{"compound": "hexagonal yttrium oxysulphide", "system": "O_{S}, in the growth that favours it most", "method": "r2SCAN with HSE06 band edges", "formation energy with Fermi level at valence band top (charge +1) [eV]": 1.10, "formation energy with Fermi level at valence band top (charge 0) [eV]": 1.13, "formation energy with Fermi level at valence band top (charge -1) [eV]": 5.22, "formation energy with Fermi level at valence band top (charge -2) [eV]": 9.44}
{"compound": "BaLaCuTe2Se", "space_group": "Cmcm", "system": "conduction electrons", "method": "r2SCAN with spin–orbit coupling", "remark": "The undoped crystal's own electrons and holes change the coefficient by 10 μV/K or more up to 10¹⁸ per cm³ at 900 K, and the second set's often at heavier doping and lower temperature too. Those values hang on the gap, and on giving electrons and holes the same relaxation time. r2SCAN usually makes a gap too narrow. HSE06 gives these bands a gap of 1.22 eV", "Seebeck coefficient at 600 K (doping 1e+18 per cm³) [μV/K]": -512, "Seebeck coefficient at 600 K (doping 1e+19 per cm³) [μV/K]": -316, "Seebeck coefficient at 600 K (doping 1e+20 per cm³) [μV/K]": -138}
{"compound": "RuC3O3Br2", "space_group": "C2/m", "method": "r2SCAN+rVV10", "hole mass (along a) [m_e]": 3.1, "hole mass (along b) [m_e]": 7.3}
{"compound": "rock-salt CrN", "space_group": "Fm-3m", "system": "(001) surface, 6.1 Å film", "method": "DFT (LDA)", "remark": "not the ground state; doubtful: it includes the strain energy of another functional's geometry", "surface energy [J/m2]": 1.20}
{"compound": "double perovskite Ca2ScSbO6", "system": "V_{Sb}", "method": "DD-RSH-CAM", "remark": "further charges may be stable", "transition level above valence band (+3/-1) [eV]": 3.00, "transition level below conduction band (+3/-1) [eV]": 4.49}
{"compound": "Ba2Sr4Bi3O2", "space_group": "I4/mmm", "method": "r2SCAN+rVV10", "volume [Å³/atom]": 32.4}
{"compound": "AuIr on amorphous Al2O3", "method": "r2SCAN with HSE06 band edges", "remark": "a learned potential made the glass; doubtful", "hole barrier [eV]": 3.40}
{"compound": "SnSe5", "space_group": "C2/m", "method": "HSE06 with spin–orbit coupling", "undoped conductivity over relaxation time (best conducting, 600 K) [×10¹⁸ per Ω m s]": 0.0060, "undoped conductivity over relaxation time (best conducting, 900 K) [×10¹⁸ per Ω m s]": 0.14, "undoped conductivity over relaxation time (second, 600 K) [×10¹⁸ per Ω m s]": 0.0058, "undoped conductivity over relaxation time (second, 900 K) [×10¹⁸ per Ω m s]": 0.14, "undoped conductivity over relaxation time (third, 600 K) [×10¹⁸ per Ω m s]": 0.0034, "undoped conductivity over relaxation time (third, 900 K) [×10¹⁸ per Ω m s]": 0.075}
{"compound": "BaCaAl", "space_group": "I4mm", "method": "DFT (r2SCAN)", "shear modulus [GPa]": 13.4, "Young's modulus [GPa]": 32.7, "Poisson ratio": 0.22, "density [g/cm³]": 2.99, "hydrostatic bulk modulus [GPa]": 19.7, "universal anisotropy index": 0.90}
{"compound": "In3AlAs4", "space_group": "Cm", "system": "neutral V_{In} (site 2 of 6), 48-atom cell", "method": "hybrid DFT (HSE06)", "theoretical gap between filled and empty levels [eV]": 0.000, "largest spin moment on one atom [μB]": 0.120}
{"compound": "AuRhSe4", "space_group": "C2/m", "method": "DFT (r2SCAN)", "theoretical band gap with spin-orbit coupling [eV]": 0.00}
{"compound": "Cu6SnWSe4S4", "space_group": "Imm2", "system": "+2.4% biaxial strain in the (010) plane, other dimensions held", "method": "r2SCAN+SOC", "theoretical smallest direct gap [eV]": 0.418}
{"compound": "Cs3KAg2Sb2", "space_group": "Pm", "method": "r2SCAN+rVV10", "gap slope with pressure [meV/GPa]": -33.9, "theoretical gap slope with log volume [eV]": 0.60, "theoretical least direct gap slope with log volume [eV]": 0.60, "hydrostatic bulk modulus [GPa]": 17.7}
{"compound": "Fe8Co2Si", "space_group": "C2/m", "method": "DFT (r2SCAN)", "density [g/cm³]": 7.80, "energy above competing phases [meV/atom]": 53, "cohesive energy [eV/atom]": 4.80, "states at Fermi level [per eV per atom]": 0.46}
{"compound": "Mo2O2(PO4)(P2O7)", "space_group": "P-1", "method": "r2SCAN+U shifted to the HSE06 gap", "theoretical onset above band gap [eV]": 0.01, "onset of direct absorption at 10 per μm [eV]": 3.52, "direct absorption at 589 nm [per μm]": 0.034, "efficiency of an ideal solar cell 0.5 μm thick by direct absorption [%]": 9.3}
{"compound": "TlFe3Te3", "space_group": "P21/m", "method": "DFT (r2SCAN)", "density [g/cm³]": 7.35, "cohesive energy [eV/atom]": 3.40, "states at Fermi level [per eV per atom]": 0.674}
{"compound": "MgSn(PO4)2", "space_group": "C2/m", "system": "holes", "method": "HSE06 with spin–orbit coupling", "Seebeck coefficient at 600 K (doping 1e+18 per cm³) [μV/K]": 758, "Seebeck coefficient at 600 K (doping 1e+19 per cm³) [μV/K]": 560, "Seebeck coefficient at 600 K (doping 1e+20 per cm³) [μV/K]": 362, "Seebeck coefficient at 600 K (doping 1e+21 per cm³) [μV/K]": 168}
{"compound": "CdI2-type vanadium diiodide", "space_group": "P-3m1", "method": "r2SCAN+U+rVV10", "theoretical band gap [eV]": 2.80}
{"compound": "C24H24MnN6O4", "space_group": "P-1", "method": "r2SCAN+rVV10", "bulk modulus [GPa]": 20}
{"compound": "FeTiTe2", "space_group": "Pmna", "method": "r2SCAN+rVV10", "net magnetic moment [μB/atom]": 0.00}
{"compound": "orthorhombic MnCoSi", "space_group": "Pnma", "method": "DFT (r2SCAN)", "largest atomic moment [μB]": 3.37, "magnetisation [T]": 1.28, "size of the spin polarisation at Fermi level [%]": 5, "lead of parallel spins over the best other order [meV per magnetic atom]": 78, "expt.": "ordered moment 2.6 μB (for Mn, at 4.2 K, by neutron diffraction)"}
{"compound": "Al3S4", "space_group": "C2/m", "method": "rVV10", "density of states within about 0.2 eV of the Fermi level [states/eV per atom]": 0.173}
{"compound": "YSi deposited on Si(100)", "method": "r2SCAN with HSE06 band edges", "remark": "this method failed its lab check", "electron barrier [eV]": 0.33, "hole barrier [eV]": 0.79}
{"compound": "Si-terminated X1 oxyorthosilicate-type La2SiO5(010) with a Pt(111) overlayer", "method": "r2SCAN+rVV10", "remark": "this method failed a lab check: a work of adhesion's change between two substrates", "work of separation [J/m²]": 1.03, "work of adhesion (at most twice the metal's surface energy) [J/m²]": 1.03, "contact angle [degrees]": 121}
{"compound": "diamond cubic silicon", "space_group": "Fd-3m", "system": "Sb_{Si}, in the growth that favours it most", "method": "r2SCAN with HSE06 band edges", "remark": "further charges may be stable", "formation energy with Fermi level at valence band top (charge +1) [eV]": 0.12, "formation energy with Fermi level at valence band top (charge 0) [eV]": 1.23}
{"compound": "IrPdPt6", "space_group": "P4/mmm", "method": "DFT (r2SCAN)", "mean field temperature [K]": 177, "magnon bandwidth [meV]": 442}
{"compound": "Pt2Ge", "space_group": "I4/mmm", "method": "DFT (r2SCAN)", "field gradient Vzz (Ge) [×10²¹ V/m²]": -2.63, "field gradient's asymmetry (Ge)": 0.00, "quadrupole coupling size (Ge) [MHz]": 12.4, "highest NQR line (Ge) [MHz]": 2.07}
{"compound": "Cu2AlS3", "space_group": "Imm2", "method": "DFT (r2SCAN)", "remark": "metallic, and in good metals electrons carry most of the heat", "electronic thermal conductivity by Wiedemann Franz at 300 K [W/(m K)]": 19, "bulk over shear modulus": 2.82, "longitudinal sound speed [km/s]": 5.76, "transverse sound speed [km/s]": 2.82, "mean sound speed [km/s]": 3.17, "Debye temperature [K]": 360, "minimum lattice thermal conductivity [W/(m K)]": 0.92}
{"compound": "Cs3TmY2S6", "space_group": "C2/m", "method": "r2SCAN+rVV10 shifted to the HSE06 gap", "refractive index at 589 nm (perpendicular to the ab plane)": 2.22, "refractive index at 589 nm (along b)": 2.28, "refractive index at 589 nm (along a)": 2.28}
{"compound": "NiGe2", "space_group": "Pnnm", "method": "DFT (r2SCAN)", "remark": "metallic, and in good metals electrons carry most of the heat", "electronic thermal conductivity by Wiedemann Franz at 300 K [W/(m K)]": 47, "bulk over shear modulus": 1.94, "longitudinal sound speed [km/s]": 5.22, "transverse sound speed [km/s]": 2.88, "mean sound speed [km/s]": 3.21, "Debye temperature [K]": 385, "minimum lattice thermal conductivity [W/(m K)]": 0.99}
{"compound": "Fr2RbGaF6", "space_group": "Fm-3m", "method": "hybrid DFT (HSE06)", "theoretical least direct gap [eV]": 8.10, "theoretical band gap with spin-orbit coupling [eV]": 7.82, "theoretical least direct gap with spin-orbit coupling [eV]": 7.84}
{"compound": "LaAgP2Se6", "space_group": "P-31c", "method": "hybrid DFT (HSE06)", "electronic permittivity": 6.09, "refractive index": 2.47, "birefringence": 0.399, "reflectance below the gap": 0.179, "electronic polarisability [Å³ per formula unit]": 40.7}